DFT results

* rhombohedral COZr2 in R-3m: r2SCAN shear modulus 121 GPa, Young's modulus 304 GPa
* fcc Cu(100)/orthorhombic SiSe2(110): r2SCAN+rVV10 with HSE06 band edges (remark: this method failed a lab check: a barrier's change between two metals on one substrate) electron barrier 0.372 eV, hole barrier 2.28 eV
* orthorhombic CdHgOSe in Pca2_1: r2SCAN density 7.89 g/cm³, energy above competing phases 127 meV/atom, cohesive energy 2.36 eV/atom
* rhombohedral Na3Li(SO4)2·6H2O in R3c: HSEsol formation energy -1.50 eV per atom
* rhombohedral BaCuPt4Sn2 in R-3m: r2SCAN bulk modulus 98 GPa
* tetragonal AgBiMo4O14 in I4: r2SCAN (remark: has imaginary modes) static dielectric constant 18.5
* triclinic Ir3VW in P-1: r2SCAN nearest neighbours (V–Ir) 2.64 Å, nearest neighbours (W–Ir) 2.66 Å
* tetragonal FLa2NTe in I-4m2: r2SCAN mean phonon frequency (La) 123 cm-1, mean phonon frequency (N) 386 cm-1, mean phonon frequency (Te) 82 cm-1, mean phonon frequency (F) 314 cm-1
* NaCuBrI in P3m1, (11-20) surface, 4.3 Å film: AM05 surface ionization energy 4.67 eV
* hexagonal NbSi2 (niobium disilicide) in P6/mmm: PET-OMat-S (machine-learned potential) bulk modulus 141 GPa [lab value: NbSi2 (P6222): bulk modulus 191.5 GPa (single crystal, resonant ultrasound spectroscopy)]
* rhombohedral Nb2Ta5 in R-3m: PET-OMAD-S (machine-learned potential) lowest optical phonon at the zone centre (negative if imaginary) 66.13 cm⁻¹
* cubic Ca2OSc6 in Fm-3m: r2SCAN formation energy -0.43 eV per atom